r2SCAN run on amorphous Zr54Ti24Ni22 (remark: a learned potential made the glass) finished: vibrational entropy at 300 K = 4.43 k_B per atom, zero-point vibrational energy = 27.4 meV/atom
PBEsol+DMFT run on VGe (space group P213) finished: linear specific heat coefficient γ = 3.100 mJ/(mol K²)
r2SCAN run on Ag3LiCl6 (space group Cmmm) finished: hull distance = 71 meV/atom, atomisation energy per atom = 2.61 eV/atom, density of states at the Fermi level = 0.25 per eV per atom, bare Sommerfeld coefficient = 5.9 mJ/(mol K²), density = 3.75 g/cm3
r2SCAN run on AuTiHf2N (space group P4/mmm) finished: hull distance = 42 meV/atom, atomisation energy per atom = 6.21 eV/atom, density of states at the Fermi level = 0.40 per eV per atom, bare Sommerfeld coefficient = 4.75 mJ/(mol K²), density = 12.83 g/cm3, DFT+SOC formation energy = -1.105 eV/atom
r2SCAN run on AlGaV4 (space group P4/mmm) finished: atomisation energy per atom = 4.42 eV/atom, density of states at the Fermi level = 1.05 per eV per atom, bare Sommerfeld coefficient = 14.82 mJ/(mol K²), density = 5.92 g/cm3
PBEsol run on Sb2Se3 (space group P21/m) finished: lowest zone-center optical phonon frequency (negative if imaginary) = 38.90 cm^-1, isotropically averaged linear thermal expansion coefficient (TEC) at 300 K = 19.72 ×10⁻⁶ K⁻¹, mean Gruneisen parameter ⟨γ⟩ (300 K) = 0.974, molar heat capacity at constant pressure and 300 K = 123.60 J/(mol K), S at 298.15 K = 227.90 J/(mol K); vs measured: Sb2Se3 (Pnma): heat capacity = 124.9 J/(mol K) (298.15 K), standard entropy = 50.5 cal/(mol K) (298 K)
r2SCAN run on AgAlS2 (space group Pna21) finished: heat capacity at 50 K and constant volume = 27.6 J/(mol K), heat capacity at 100 K and constant volume = 50.4 J/(mol K), heat capacity at 200 K and constant volume = 76.8 J/(mol K), heat capacity at 298 K and constant volume = 87.6 J/(mol K), heat capacity at 600 K and constant volume = 96.4 J/(mol K), heat capacity at 1000 K and constant volume = 98.4 J/(mol K)
r2SCAN run on Pd3MgAs (space group C2/m) finished: hull distance = 28 meV/atom, atomisation energy per atom = 3.91 eV/atom, density of states at the Fermi level = 0.38 per eV per atom, bare Sommerfeld coefficient = 4.45 mJ/(mol K²), density = 8.90 g/cm3
r2SCAN, harmonic, at constant volume run on Cu2Ba3Li5 (space group P4/mbm) finished: r²SCAN-calculated harmonic lattice heat capacity C_v at 298 K = 234 J/(mol K)
PET-OMAD-S (machine-learned potential) run on CaLuS2 (space group P4/mmm) finished: S at 298.15 K = 128.12 J/(mol K)
r2SCAN run on Ta3V3Sn2 (space group R32) finished: hull distance = 49 meV/atom, atomisation energy per atom = 5.64 eV/atom, density of states at the Fermi level = 0.99 per eV per atom, bare Sommerfeld coefficient = 18.64 mJ/(mol K²), density = 11.4 g/cm3, DFT+SOC formation energy = -0.088 eV/atom
r2SCAN run on Mg3GaN (space group Pm-3m) finished: hull distance = 91 meV/atom, atomisation energy per atom = 3.00 eV/atom, density of states at the Fermi level = 0.27 per eV per atom, bare Sommerfeld coefficient = 3.20 mJ/(mol K²), density = 3.37 g/cm3
r2SCAN run on Zn5Cu4Y2 (space group Immm) finished: hull distance = 84 meV/atom, atomisation energy per atom = 3.09 eV/atom, density of states at the Fermi level = 0.41 per eV per atom, bare Sommerfeld coefficient = 10.7 mJ/(mol K²), density = 7.01 g/cm3
r2SCAN run on Ni4PtCu4 (space group I4/mmm) finished: hull distance = 81 meV/atom, atomisation energy per atom = 4.42 eV/atom, density of states at the Fermi level = 0.78 per eV per atom, bare Sommerfeld coefficient = 16.56 mJ/(mol K²), density = 10.99 g/cm3, DFT+SOC formation energy = 0.009 eV/atom
a learned potential, harmonic, at constant volume, without any electrons' part, on a structure that the potential relaxed and DFT didn't run on Ho2O2CN2 (space group P-3m1) finished: constant-volume heat capacity C_V at 298 K (MLIP, harmonic approximation) = 126.7 J/(mol K)
PBEsol+DMFT run on niobium diarsenide (NbAs2) (space group C2/m), +1.2% equibiaxial strain in (001) finished: linear specific heat coefficient γ = 0.552 mJ/(mol K²); vs measured: NbAs2 (C2/m): Sommerfeld coefficient = 0.45 mJ/(mol K²) (from the specific heat, on a single crystal)